Simulation summary

Task: estimate the GAM result for the (1 0 0) surface of mercury phosphide (HgP2) (#33) (slab thickness = 14.7 Å).
Answer: conduction band minimum below the vacuum level 3.35 eV

Task: estimate the r2SCAN meta-GGA result for the Co-Ni-Ga compound Co4NiGa5 (#123).
Answer: Co 3d orbital occupancy per atom 8.0, Co 3d-band center vs. E_F (occupied states) -1.91 eV, Ni 3d orbital occupancy per atom 8.9, Ni 3d-band center vs. E_F (occupied states) -2.33 eV, Ga 4s orbital occupancy per atom 1.0 and Ga 4s-band center vs. E_F (occupied states) -7.89 eV

Task: estimate the r2SCAN+D3(BJ) result for scandium oxide chloride (#12).
Answer: average volume per atom 17.9 Å³ per atom

Task: estimate the r2SCAN meta-GGA result for GeNa3O8Sc3 (#166).
Answer: electron effective mass m_n* (density of states) 0.63 m0, effective density of states in the conduction band at room temperature 1.2e+19 per cm³, energy separation to the next conduction band 1.39 eV, hole mass 3.3 m0, hole DOS effective mass 13 m0 and valence band effective density of states N_v at room temperature 1.2e+21 per cm³

Task: estimate the r2SCAN meta-GGA result for francium lutetium telluride (FrLuTe2) (#194).
Answer: lowest optical-branch frequency at the BZ center (negative for an imaginary mode) 24.76 cm-1

Q: What does HSE06 hybrid DFT give for H2La2SeTe (#164)?
A: The calculated direct gap E_g^dir is 2.64 eV, the calculated band gap with SOC is 2.40 eV and the calculated direct gap E_g,dir with spin-orbit coupling included is 2.40 eV.

Task: estimate the r2SCAN meta-GGA result for the (0 0 1) surface of La2Lu3MoSb2Y (#25).
Answer: surface energy per unit area 0.61 J m⁻²

Task: estimate the r2SCAN meta-GGA result for the Ti-Nb-Mo compound TiNb2Mo (#225).
Answer: elastic stiffness constant C11 261 GPa, elastic stiffness constant C12 129 GPa and elastic stiffness constant C44 28.0 GPa

Q: What does r2SCAN + SOC give for barium bismuth indium selenide (Ba2BiInSe5) (#36)?
A: The spin splitting ΔE_VB is 23 meV, the conduction band spin-splitting energy is 0.00 meV and the conduction-band spin-splitting coefficient α is 0.22 eV Å.

Q: What does r2SCAN+U give for Na2Ca2NpO6 (C2/m)?
A: The average volume per atom is 14.9 Å³ per atom.

Q: What does r2SCAN shifted to the HSE06 gap + SOC give for cesium gold bromide (Cs3Au2Br) (#123)?
A: The calculated absorption onset relative to the band gap is 0.34 eV, the threshold energy for direct absorption of 10 per micrometer is 2.73 eV, the direct-transition absorption coefficient α(589 nm) is 0.00 per μm and the limiting efficiency of a 0.5-micrometre-thick solar cell based on the direct absorption spectrum is 13.6 %.

Q: What does r2SCAN+rVV10 with HSE06 band edges give for Ge on Cd's site in Cd2Ge2As3P (C2) (remark: further charges may be stable)?
A: The no-phonon line energy for hole trapping by the defect in charge state +1 is 0.54 eV, the relaxation energy for hole capture in charge state +1 is 0.24 eV, the ⟨ħω⟩ (h⁺ capture, initial q = +1) is 23 meV, the HR factor S, lower limit (h⁺ capture, charge state +1) is 10.6, the classical nonradiative hole-trapping barrier (defect charge +1 before capture) is 0.09 eV and the emission maximum assuming radiative hole capture by a center of charge +1 is 0.29 eV.

Task: estimate the r2SCAN meta-GGA result for Ca2Sc2O5 (Pnma).
Answer: average volume per atom 13.6 Å³ per atom

Task: estimate the r2SCAN meta-GGA result for yttrium palladium boride (YPd12B4) (#204).
Answer: ħω_p (intraband, unscreened) 3.01 eV, plasmonic quality factor −ε_1/ε_2 at 633 nm 0.23, absorptance averaged over the solar spectrum in the opaque limit 45 %, light transmittance τ_v of a 10 nm layer 30 % and mean interband ε″ (800–2500 nm) 37

Q: What does r2SCAN meta-GGA give for the Ca-Ag-Zn compound CaAgZn3 (#107)?
A: The real permittivity ε′ at 633 nm is -20 and the ε_2 at 633 nm is 11.

Task: estimate the r2SCAN meta-GGA result for the Sr-Ca-Al compound SrCa2Al4 (#71).
Answer: average volume per atom 27.3 Å³ per atom

Task: estimate the r2SCAN+rVV10 result for the (0 1 0) surface of silver chromium thiophosphate (#13) (outermost layer Ag, subsurface 2 S).
Answer: surface energy per unit area 0.40 J m⁻²

Task: estimate the r2SCAN meta-GGA result for cubic dititanium carbide.
Answer: average linear thermal expansion coefficient at room temperature 4.6 ×10⁻⁶ K⁻¹, mean coefficient of linear thermal expansion from 300 to 1000 K 5.5 ×10⁻⁶ K⁻¹, coefficient of thermal expansion at room temperature in the full quasiharmonic approximation 4.7 ×10⁻⁶ K⁻¹, electronic thermal expansion coefficient α_el -0.1 ×10⁻⁶ K⁻¹, mode-averaged Grüneisen parameter ⟨γ⟩ at room temperature 0.84 and thermal pressure coefficient at room temperature 2.0 MPa/K

Task: estimate the r2SCAN meta-GGA result for the Hf-Zr-Ta-Co compound Hf2ZrTaCo8 (#160).
Answer: shear elastic modulus 85.1 GPa, Young modulus 222 GPa, Poisson coefficient 0.31, crystallographic density D_x 11.3 g/cc, B 191 GPa and universal anisotropy 0.14

Task: estimate the DFT-LDA result for a neutral As-on-In antisite (site 1 of 3) in In6N5As (P31m) (36-atom cell, from the pure elements) (remark: doubtful: it includes the strain energy of another functional's geometry).
Answer: formation energy E_f 2.29 eV

Task: estimate the r2SCAN meta-GGA result for As4HfNi2Pd2Zr2 (#6).
Answer: average Bader volume per Hf atom 13.8 Å^3, average Bader volume per Zr atom 13.7 Å^3, average Bader volume per Ni atom 13.3 Å^3, average Bader volume per Pd atom 18.9 Å^3 and average Bader volume per As atom 21.0 Å^3

Q: What does r2SCAN+rVV10 give for sodium thallium indium bromide (NaTl2InBr6) (#148)?
A: The sodium electric field gradient (V_zz) is 0.25 ×10²¹ V/m², the asymmetry parameter of the electric field gradient at Na is 0.00, the absolute value of the nuclear quadrupole coupling constant of sodium is 0.638 MHz, the highest Na NQR frequency is 0.319 MHz, the thallium electric field gradient (V_zz) is 6.47 ×10²¹ V/m² and the asymmetry parameter of the electric field gradient at Tl is 0.00.

Task: estimate the r2SCAN+SOC result for BrCs3F2 (#164) (lattice fixed to that of Cs3F2Cl).
Answer: calculated minimum direct band gap 4.824 eV

Q: What does r2SCAN+rVV10 give for GaNOSn (#29) (600 K)?
A: The a-axis lattice thermal conductivity is 14 W/(m·K), the b-direction phonon thermal conductivity k_ph is 1.9 W/(m·K) and the phonon thermal conductivity parallel to c is 17 W/(m·K).

Task: estimate the r2SCAN+rVV10 with HSE06 band edges result for P-43m Cu3VSe4(110)/P-4m2 InGaP2(112) [zincblende (110)].
Answer: barrier height for holes going from Cu3VSe4 to InGaP2 0.25 eV and barrier height for electrons going from InGaP2 to Cu3VSe4 0.17 eV

Q: What does HSE06 hybrid DFT give for ScVO4 (P2/c) (-2.4% uniaxial strain along [010])?
A: The calculated bandgap energy is 3.35 eV.
In the lab, unstrained ScVO4 (I41/amd) shows an optical gap of 3.49 eV (77 K, lowest band of the luminescence excitation spectrum).

Q: What does r2SCAN meta-GGA give for the Sc-Mg-Rh compound Sc11Mg9Rh4 (#65)?
A: The rhodium electric field gradient (V_zz) is 5.70 ×10²¹ V/m² and the asymmetry parameter of the electric field gradient at Rh is 0.77.

Q: What does r2SCAN + SOC give for electrons in HgBeS2 (Pna21)?
A: The Seebeck coefficient S at T = 600 K and doping concentration 1e+18 cm⁻³ is -415 μV K⁻¹, the Seebeck coefficient S at T = 600 K and doping concentration 1e+19 cm⁻³ is -225 μV K⁻¹ and the Seebeck coefficient S at T = 600 K and doping concentration 1e+20 cm⁻³ is -80 μV K⁻¹.

Q: What does r2SCAN meta-GGA give for the La-Rh-Ga compound LaRh2Ga9 (#191)?
A: The average volume per atom is 18.2 Å³ per atom.

Q: What does r2SCAN meta-GGA give for orthorhombic LaBCO?
A: The K_0 is 124 GPa.

Q: What does r2SCAN+rVV10 give for a-Ag5Sb25Te20Se50 (remark: a learned potential made the glass; its conductivities tend to be high)?
A: The minimum thermal conductivity κ_min at room temperature from the Cahill model is 0.26 W/(m·K), the high-temperature amorphous limit of thermal conductivity (Cahill–Pohl) is 0.27 W/(m·K), the longitudinal acoustic velocity is 2.29 km/s and the transverse speed of sound is 1.21 km/s.

Q: What does r2SCAN + SOC give for cesium yttrium manganese chloride (CsYMnCl6) (#149)?
A: The magnetocrystalline anisotropy constant is -0.0017 MJ/m³, the E_MAE is -0.0033 meV per magnetic atom and the spin magnetization μ₀M is 0.19 T.